Simulation summary

## trigonal YSiAsO6 (space group P312)
DD-r2SCANH with spin-orbit coupling results
theoretical E_g: 7.90 eV

## cubic Na8TiAs4 (space group Fd-3m)
r²SCAN results
ΔE_hull: 0.0 meV atom⁻¹
cohesive energy: 2.59 eV atom⁻¹
mass per unit volume: 2.73 g/cc

## hexagonal W2MoSe2S4 (space group P-6m2), Mn(W)
r2SCAN+rVV10 with HSE06 band edges results
emission FWHM at 300 K for hole capture in charge state -1: 0.17 eV

## monoclinic Cu5Te2S2 (space group C2/m)
r²SCAN results
ρλ product along the least favorable axis: 77.4 ×10⁻¹⁶ Ω m²

## monoclinic calcium strontium orthosilicate (space group P21/m), (010) surface plane, O-terminated, with SrCaSiO2 beneath, from the bulk band edges
r²SCAN results
surface EA: 1.70 eV

## orthorhombic MgZn2N2 (space group Ibca)
r²SCAN results
shear elastic modulus: 73 GPa
elastic modulus: 187 GPa

## Nb2CrFe (space group P4/mmm)
r2SCAN with spin–orbit coupling results
μ_orb of Nb (spins ∥ c): -0.009 μ_B
μ_orb of Cr (spins ∥ c): 0.007 μ_B
μ_orb of Fe (spins ∥ c): 0.041 μ_B

## monoclinic KHClI (space group Pm)
PET-OMat-S (machine-learned potential) results
lowest optical-branch frequency at the BZ center (negative for an imaginary mode): 48.11 cm^-1

## In4NP2Bi (space group P3m1)
GGA-PBEsol results
remark: doubtful
density of states N(E) averaged over approximately E_F ± 0.2 eV: 0.204 states/eV per atom

## hexagonal BaAu2Ge (space group P63/mmc)
r²SCAN results
mass per unit volume: 9.665 g/cc
mean nearest-neighbour distance: 2.911 Å
cell parameter a: 4.604 Å
length of lattice vector c: 11.30 Å
Au-site bond length averaged over the 6 nearest neighbours: 2.848 Å

## orthorhombic BeZn2S3 (space group Imm2)
vdW-DF3-opt2 results
remark: without LO-TO splitting
highest-frequency Γ mode without LO–TO splitting: 539 cm^-1

## CuC3N3H4Cl (space group P-1)
r2SCAN+rVV10 results
d_NN(C–H): 1.08 Å
d_NN(C–N): 1.31 Å
d_NN(Cu–N): 1.96 Å
d_NN(Cu–Cl): 2.36 Å

## tetragonal MgGa2SiN4 (space group I-42m), V(N)
r2SCAN with HSE06 band edges results
acceptor ionization energy (0/-1): 3.79 eV
(0/-1) level's depth below the conduction band minimum: 0.40 eV

## SrInAlTe4, (100) film, approximately 12 Å thick, indexed in the unit cell of the ordered structure
HISS results
theoretical minimum vertical band gap: 2.294 eV

## Y6Sc2Mg (space group P42/mnm)
r²SCAN results
Y-4d N(E_F) per eV per Y atom: 0.91
Sc-3d N(E_F) per eV per Sc atom: 0.94

## triclinic C4H32Ca3O26P2 (space group P-1)
r2SCAN+rVV10 results
average volume of calcium atoms by Bader partitioning: 11.8 Å³
average volume of hydrogen atoms by Bader partitioning: 2.0 Å³
average volume of carbon atoms by Bader partitioning: 6.3 Å³
average volume of phosphorus atoms by Bader partitioning: 3.5 Å³
average volume of oxygen atoms by Bader partitioning: 17.0 Å³

## scrutinyite (lead dioxide), -0.8% strain applied along the [100] axis
GGA-PBEsol results
mean atomic volume: 13.7 A^3/atom
measured: unstrained PbO2 (Pbcn): volume 13.49 Å³/atom (diffraction)

## orthorhombic Sc2Ir3Ga9 (space group Cmcm)
r²SCAN results
principal EFG component V_zz at the Sc site: 0.84 ×10²¹ V/m²
EFG asymmetry parameter η at the Sc site: 0.34
Sc quadrupolar coupling magnitude: 4.45 MHz
highest Sc NQR frequency: 0.943 MHz

## hexagonal niobium phosphide (space group P-6m2), (10-11) surface plane
r²SCAN results
surface energy σ: 2.19 J/m2

## ScCrPd4Ga2 (space group P4/mmm)
r²SCAN results
net magnetization: 0.00 μB/atom

## orthorhombic distrontium ruthenate (space group Pbam)
r²SCAN results
net magnetization: 0.00 μB/atom

## UPdAs2 (space group P4/nmm)
r²SCAN results
U spin moment magnitude (with SOC): 1.72 μ_B
Pd spin moment magnitude (with SOC): 0.23 μ_B
net spin magnetisation including spin-orbit coupling: 1.47 μB per formula unit

## NiRuZnGe (space group F-43m)
r²SCAN results
mean atomic volume: 12.7 A^3/atom

## tetragonal YRu4B4 (space group I41/acd)
r²SCAN results
remark: metallic, and in good metals electrons carry most of the heat
PBEsol Wiedemann-Franz electronic thermal conductivity κ_el at 300 K: 5.1 W m-1 K-1
Pugh's ductility index (B/G): 2.22
longitudinal acoustic velocity: 6.93 km/s
v_t: 3.67 km/s
average sound speed v_avg: 4.11 km/s
θ_D: 541 K
minimum lattice thermal conductivity κ_min: 1.6 W m-1 K-1